{"formula": "trigonal BaV2SiO8", "sg": "P-3", "case": "at 300 K", "xc": "r2SCAN", "50% quantile of the κ_L-weighted phonon frequency distribution for a 100 nm grain size [1/cm]": 139, "90% quantile of the κ_L-weighted phonon frequency distribution for a 100 nm grain size [1/cm]": 426}
{"formula": "orthorhombic samarium uranium oxide (Sm2UO6)", "sg": "Immm", "xc": "r2SCAN", "electron DOS effective mass [mₑ]": 11, "300 K effective density of conduction-band states N_C [per cm³]": 8.7e+20, "energy offset of the second conduction band from the first [eV]": 0.40, "valence-band hole effective mass [mₑ]": 1.6, "hole DOS effective mass [mₑ]": 2.7, "effective valence band density of states (300 K) [per cm³]": 1.1e+20}
{"formula": "tetragonal BaAg4Al4 intermetallic", "sg": "P4_2/nmc", "xc": "r2SCAN", "unscreened intraband plasma energy [eV]": 4.17, "minimum unscreened plasma energy over polarizations [eV]": 3.17, "lowest plasmon energy [eV]": 10.32, "localized surface plasmon resonance quality factor −ε_1/ε_2 at 633 nm": 0.18, "solar absorptance of an opaque sample [%]": 36, "fraction of daylight transmitted by a 10-nm-thick film [%]": 20}
{"formula": "triclinic C22H23ClN2O3", "sg": "P1", "xc": "r2SCAN+rVV10", "zz component of the Cl electric-field-gradient tensor in its principal axis system [×10²¹ V/m²]": 39.7, "EFG asymmetry parameter η at the Cl site": 0.06, "absolute value of the nuclear quadrupole coupling constant of chlorine [MHz]": 78.5, "highest Cl NQR frequency [MHz]": 39.3}
{"formula": "tetragonal barium nickel platinum germanide (Ba2NiPt4Ge3)", "sg": "P-4m2", "xc": "HSE06", "calculated E_g [eV]": 0.00}
{"formula": "rhombohedral indium(III) chloride (InCl3)", "sg": "R-3", "xc": "HSE06", "calculated E_g [eV]": 5.04}
{"formula": "orthorhombic Tl2Ga2Se3S", "sg": "Fmm2", "xc": "PET-MAD-S 1.6 (machine-learned potential)", "cell volume per atom [Å^3/atom]": 26.0}
{"formula": "cubic nickel manganese antimonide (Ni2MnSb)", "sg": "Pm-3m", "xc": "PBEsol", "cell volume per atom [Å^3/atom]": 13.8, "measured": "Ni2MnSb (Fm-3m): volume 13.50 Å³/atom (diffraction)"}
{"formula": "cubic strontium hafnate (110) surface", "case": "half a plane of O termination above SrHfO", "xc": "r2SCAN", "shift of the outer O atoms toward the vacuum, relative to the slab midplane [Å]": -0.58}
{"formula": "PdCrIrO6", "sg": "P-31c", "xc": "r2SCAN", "magnitude of the Cr spin magnetic moment with spin-orbit coupling [μ_B]": 1.89, "magnitude of the Ir spin magnetic moment with spin-orbit coupling [μ_B]": 0.43, "spin contribution to the total magnetic moment with SOC [μB per formula unit]": 1.15}
{"formula": "CsCuSe", "sg": "Cmcm", "xc": "HSE06", "CBM effective mass [mₑ]": 0.39}
{"formula": "triclinic C15H10Cl2O2", "sg": "P-1", "xc": "r2SCAN+rVV10", "CBM effective mass [mₑ]": 3.80}
{"formula": "LiYbF4", "sg": "I41/a", "xc": "r2SCAN", "elastic constant C16 [GPa]": 12.6}
{"formula": "trigonal platinum ditelluride (PtTe2)", "sg": "P-3m1", "xc": "LDA", "D(E) averaged from about 0.4 eV below to about 0.4 eV above E_F [states/eV per atom]": 0.404}
{"formula": "NiGa2GeO6", "sg": "C2/c", "xc": "r2SCAN+U", "√⟨u²⟩ per Cartesian component for Ni at 0 K [Å]": 0.038, "√⟨u²⟩ per Cartesian component for Ga at 0 K [Å]": 0.036, "√⟨u²⟩ per Cartesian component for Ge at 0 K [Å]": 0.033, "√⟨u²⟩ per Cartesian component for O at 0 K [Å]": 0.052}
{"formula": "CaNi3(P2O7)2", "sg": "P21/c", "xc": "r2SCAN+U and HSE06", "electronic contribution to the dielectric constant": 2.95, "ionic part of the relative permittivity": 4.64, "index of refraction (n)": 1.72, "Δn": 0.024, "R (below E_g)": 0.070, "electronic polarizability [Å³ per formula unit]": 22.7}